Computed values

Q: What does r²SCAN, with independent particles give for PbTh₂O₂ [P-3m1]?
A: The extinction coefficient k of the film at 365 nm is 1.68 and the film refractive index at 365 nm is 2.22.

Q: What does DFT (LDA) give for AgLi4NBr2 [R-3m]?
A: The calculated band-gap energy is 0.4 eV.

Task: estimate the r²SCAN+rVV10 result for La₂ZnSe₄ [Fd-3m] (at 300 K).
Answer: upper cut-off frequency enclosing 50% of the integrated spectral thermal conductivity κ(ω) for 100 nm grains 38 1/cm and upper cut-off frequency enclosing 90% of the integrated spectral thermal conductivity κ(ω) for 100 nm grains 96 1/cm

Q: What does r²SCAN+rVV10 give for ReO3F [P2/c] (at 300 K)?
A: The upper cut-off frequency enclosing 50% of the integrated spectral thermal conductivity κ(ω) for 100 nm grains is 42 1/cm and the upper cut-off frequency enclosing 90% of the integrated spectral thermal conductivity κ(ω) for 100 nm grains is 654 1/cm.

Task: estimate the r²SCAN, harmonic result for Cu₂CdGeTeSe₃ [Cm].
Answer: maximum phonon frequency (r2SCAN) 263 1/cm, minimum r2SCAN phonon frequency at cell-doubling zone-boundary points (negative if imaginary) 40 1/cm, r2SCAN ratio of the top to the bottom of the first phonon gap (1 if gapless) 1.2, RMS displacement of Cu along one axis at 0 K (r2SCAN) 0.0544 Å, centroid of the Cu-projected phonon DOS calculated with r2SCAN 117 1/cm and mean force constant of Cu (r2SCAN) 61 N/m

Q: What does DFT-r2SCAN give for TlP₅ [Pmc2₁]?
A: The shear modulus is 14.3 GPa, the elastic modulus is 35.8 GPa, the lateral contraction ratio ν is 0.25, the ρ_calc is 4.18 g/cm³, the bulk modulus under hydrostatic loading is 19.3 GPa and the universal anisotropy index (5G_V/G_R + K_V/K_R − 6) is 5.6.

Task: estimate the r²SCAN+U result for CaFe₂O₂(AsO₄)₂ [C2/m].
Answer: nearest-neighbour bond length d(As–O) 1.64 Å, nearest-neighbour bond length d(Fe–O) 1.81 Å and nearest-neighbour bond length d(Ca–O) 2.39 Å

Q: What does MACE-MPA-0 (machine-learned potential) give for Bi2S3 [P21/m]?
A: The average volume per atom is 30 Å^3/atom.
When Bi2S3 (Pnma) is measured, the volume is 25.36 Å³/atom (diffraction).

Task: estimate the r²SCAN+U result for BiCrSbO₆ [P4₂nm].
Answer: vib. free energy (50 K) 65 meV per atom, vib. free energy (100 K) 63 meV per atom, vib. free energy (200 K) 55 meV per atom, vib. free energy (298 K) 38 meV per atom, vib. free energy (600 K) -48 meV per atom and vib. free energy (1000 K) -218 meV per atom

Q: What does DFT-r2SCAN give for CuAlHfS₄ [Imma]?
A: The vib. free energy (50 K) is 41 meV per atom, the vib. free energy (100 K) is 38 meV per atom, the vib. free energy (200 K) is 23 meV per atom, the vib. free energy (298 K) is -2 meV per atom, the vib. free energy (600 K) is -119 meV per atom and the vib. free energy (1000 K) is -333 meV per atom.

Q: What does DFT-r2SCAN give for Ca2ScNbO6 [P21/c]?
A: The shear modulus is 96 GPa and the elastic modulus is 241 GPa.

Task: estimate the DFT-r2SCAN result for Ti₆BSb₂ [P-62m].
Answer: Fermi-level DOS including spin-orbit effects 0.38 per eV per atom

Q: What does HSE06 + spin-orbit coupling give for conduction electrons in Si₂Se [Cmcm]?
A: The S (900 K, doping 1e+18 cm⁻³) is -107 uV/K, the S (900 K, doping 1e+19 cm⁻³) is -311 uV/K, the S (900 K, doping 1e+20 cm⁻³) is -171 uV/K and the S (900 K, doping 1e+21 cm⁻³) is -79 uV/K.

Task: estimate the DFT-r2SCAN result for Sc₂MnGa₃ [P6₃/mmc].
Answer: magnetisation μ_0M 0.24 T and electron spin polarisation at ε_F -28 %

Task: estimate the DFT-r2SCAN result for Sr4Pd3Ge [Pmm2].
Answer: shear modulus 14.9 GPa, elastic modulus 39.5 GPa, lateral contraction ratio ν 0.33, ρ_calc 5.43 g/cm³, bulk modulus under hydrostatic loading 37.9 GPa and universal anisotropy index (5G_V/G_R + K_V/K_R − 6) 0.64

Task: estimate the DFT-PBEsol result for NiWF₆ [R-3] (remark: without LO-TO splitting).
Answer: ω_max(Γ) 571 1/cm

Q: What does BEEF-vdW give for CdSb [Pbca]?
A: The shear modulus of a randomly oriented polycrystal is 16.1 GPa, the tensile modulus (isotropic) is 41.8 GPa, the Poisson coefficient ν in the isotropic approximation is 0.298, the C11 is 46.3 GPa, the C12 is 26.5 GPa and the C13 is 22.4 GPa.

Task: estimate the r²SCAN+rVV10 result for RbAcGeSe₄ [P2₁/m].
Answer: formation enthalpy -1.4 eV per atom

Task: estimate the DFT-r2SCAN result for TlCuMnSe₂ [I-4m2].
Answer: average QTAIM charge of Tl 0.61 e, average QTAIM charge of Cu 0.31 e, average QTAIM charge of Mn 1.04 e and average QTAIM charge of Se -0.98 e

Task: estimate the DFT-r2SCAN result for LiPtBi2 [P-3m1].
Answer: hyperbolic bandwidth 0.00 eV and mean imaginary part of the interband dielectric function from 800 to 2500 nm 31

Q: What does r²SCAN+rVV10 give for C₄H₉NO₂S [P-1]?
A: The nearest-neighbour bond length d(H–N) is 1.03 Å, the nearest-neighbour bond length d(C–H) is 1.09 Å, the nearest-neighbour bond length d(C–O) is 1.26 Å and the nearest-neighbour bond length d(H–S) is 1.35 Å.

Task: estimate the DFT-HSE06 result for WO3 [P21/c].
Answer: ε_∞ 4.92, optical refractive index 2.22, Δn 0.253, sub-gap reflectivity R 0.143 and electronic polarizability volume 7.18 Å³ per formula unit
In experiments on WO3 (phase not stated), the electronic permittivity is 5 (298 K, evaporated film) and the refractive index is 2.2 (film, at 500 nm, effective index, CVD at 400 C on Si(111), as-deposited, ellipsometry).

Q: What does r²SCAN+rVV10 give for NaBC₆H₃F₅ [P2₁]?
A: The specific heat at constant volume at 298 K is 1.01 J g⁻¹ K⁻¹.

Q: What does r²SCAN+U give for TiSnO₄ [P-42₁m]?
A: The ρ_calc is 5.66 g/cm³ and the decomposition energy ΔE_d (compound minus competing phases) is 37 meV per atom.

Q: What does r²SCAN + spin-orbit coupling give for p-type conduction in CaZn(AsO₄)F [C2/c]?
A: The S (900 K, doping 1e+18 cm⁻³) is 832 uV/K, the S (900 K, doping 1e+19 cm⁻³) is 634 uV/K, the S (900 K, doping 1e+20 cm⁻³) is 435 uV/K and the S (900 K, doping 1e+21 cm⁻³) is 236 uV/K.

Task: estimate the DFT-PBEsol result for MgLaCuGa₂ [I-4m2].
Answer: average DOS within approximately ±0.4 eV of the Fermi level 0.533 states/eV per atom

Task: estimate the r²SCAN+rVV10 result for Cd₂P₂Se₆ [R-3].
Answer: ab-plane hole mass 0.62 m_0

Q: What does r²SCAN+rVV10 give for MgSb₂O₆(101) with a Zr₉S₂(101) overlayer?
A: The shortest interatomic distance across the interface is 1.98 Å and the interfacial dipole energy is -1.45 eV.

Q: What does r²SCAN+rVV10 give for C₉H₅ClN₂OS [P-1]?
A: The average volume per atom is 12 Å^3/atom.
When it is measured, the volume is 12.66 Å³/atom (diffraction).

Task: estimate the DFT-r2SCAN result for B2 ScAl [Pm-3m].
Answer: bulk elastic modulus 82 GPa

Q: What does r²SCAN with HSE06 band edges give for P on Se's site in marcasite-type FeSe2 [Pnnm] (remark: further charges may be stable)?
A: The number of unpaired electrons per defect of charge 0 is 1 and the number of unpaired electrons per defect of charge -1 is 0.00.

Task: estimate the r²SCAN+rVV10 result for YScSb [I4/mmm].
Answer: ε′(633 nm) 3.8 and ε″(633 nm) 8.1